DFT results

With HSE06, we obtain for Cu2Pt3 in R-3m a volume of 14.1 Å³/atom. With BEEF-vdW, we obtain for InLi2Mg in Fm-3m a volume of 19.0 Å³/atom. Calculations on FeHf2Sc in Cmcm with r2SCAN yield a volume of 19.8 Å³/atom. Calculations on a random alloy of Al0.108Ga0.892P in F-43m with r2SCAN yield a volume of 20.3 Å³/atom. Calculations on Ag8Rh in I4/mmm with r2SCAN yield a volume of 16.8 Å³/atom. Calculations on Cl6Na3Pb in R-3 with r2SCAN+rVV10 yield a volume of 26.9 Å³/atom. With r2SCAN+rVV10, we obtain for C11H16ClN5O2 in Cc a volume of 8.6 Å³/atom. With r2SCAN, we obtain for Be5SiC2N2 in Pmmn a volume of 7.7 Å³/atom. Experiment gives C10H7ClN4 (P-1) a volume of 10.65 Å³/atom (293 K, diffraction). With r2SCAN+rVV10, we obtain for C10H7ClN4 in P-1 a volume of 10.1 Å³/atom. With MS2, we obtain for LiN3 in C2/m a volume of 10.7 Å³/atom. Calculations on CsGe3Rh4 in R-3m with r2SCAN+rVV10 yield a volume of 20.8 Å³/atom. In experiments on Ag2InSc (Fm-3m), the volume is 18.97 Å³/atom (diffraction). With r2SCAN, we obtain for Heusler Ag2InSc a volume of 19.1 Å³/atom. With rVV10, we obtain for Hf2Se4Te2V in P3m1 a volume of 26.2 Å³/atom. Calculations on NbPdPtRu in Pmmm with PET-MAD-S 1.6 (machine-learned potential) yield a volume of 15.1 Å³/atom. Calculations on CaO6SnTl2 in R3 with r2SCAN yield a volume of 13.8 Å³/atom. Experiment gives Zn4Si2O7(OH)2·H2O (Imm2) a volume of 11.53 Å³/atom (diffraction). Calculations on Zn4Si2O7(OH)2·H2O in Imm2 with r2SCAN yield a volume of 11.5 Å³/atom. Calculations on Cu5Rh7 in P3m1 with PET-OMat-S (machine-learned potential) yield a volume of 13.4 Å³/atom. Calculations on NiGe4 in P3121 (-1% biaxial strain in the (0001) plane) with PBEsol yield a volume of 16.2 Å³/atom. Calculations on N8Zr7 in P-1 with r2SCAN yield a volume of 12.7 Å³/atom. With MACE-MPA-0 (machine-learned potential), we obtain for Ir2ScTi in Cmmm (remark: doubtful: it relaxed to a cell whose proportions differ from the given one's by over 8%) a volume of 15.9 Å³/atom. Calculations on GeO8Sc4 in C2/m with r2SCAN yield a volume of 11.9 Å³/atom. Calculations on Ag2Ge3 in P6_3/mmc with MS-PBEl yield a volume of 19.7 Å³/atom. Calculations on MgLa2SnO6 in R-3 (+1.6% uniaxial strain along [0001]) with r2SCAN yield a volume of 13.0 Å³/atom. In experiments on GeS2 (I-42d) at ambient pressure, the volume is 22.88 Å³/atom (diffraction). Calculations on GeS2 in I-42d (under 6 GPa) with r2SCAN yield a volume of 20.2 Å³/atom. When Ba2O3Zn (C2/c) is measured, the volume is 17.36 Å³/atom (diffraction). With r2SCAN+rVV10, we obtain for Ba2O3Zn in C2/c a volume of 17.1 Å³/atom. With HSEsol, we obtain for HfInPd2 in P4/mmm a volume of 17.6 Å³/atom. In experiments on LiTa3O8 (C2/c), the volume is 11.41 Å³/atom (diffraction). With r2SCAN+rVV10, we obtain for LiTa3O8 in C2/c a volume of 11.3 Å³/atom. Calculations on Ag2Br3Cl2Cs3 in I4/mmm with MACE-MPA-0 (machine-learned potential) yield a volume of 39.4 Å³/atom. With PBEsol, we obtain for MgN2Ti in R-3m a volume of 9.7 Å³/atom. In the lab, Bi2Se3 (R-3m) shows a volume of 28.38 Å³/atom (diffraction). Calculations on Bi2Se3 in R-3c with r2SCAN+rVV10 yield a volume of 30.9 Å³/atom. With r2SCAN, we obtain for Ge4La2LiNi in Amm2 a volume of 19.9 Å³/atom. With r2SCAN, we obtain for CSn5 in R-3m a volume of 33.4 Å³/atom.